Simulation summary

formula & symmetry & theory & Vickers hardness (empirical estimate) [GPa] & longitudinal speed of sound in a polycrystal [km/s] & transverse speed of sound in a polycrystal [km/s] & elastic Debye temperature [K] & measured \\
\hline
AlBN$_2$ & Cm, monoclinic & DFT (PBEsol) & 25.00 & 11.98 & 7.007 & 1152 & - \\
cubic boron arsenide & F$\bar{4}$3m, cubic & PET-OMAD-S (machine-learned potential) & 16.26 & 7.289 & 4.543 & 623.8 & microindentation hardness 19 GPa (sphalerite, approximate value), Debye temperature 800 K (zincblende) \\
zinc-blende gallium phosphide & - & PET-OMAD-S (machine-learned potential) & 6.795 & 5.769 & 3.289 & 400.3 & Knoop hardness 9.5 GPa, longitudinal speed of sound 6.33 km/s, transverse speed of sound 3.75 km/s, Debye temperature 446 K (sphalerite) \\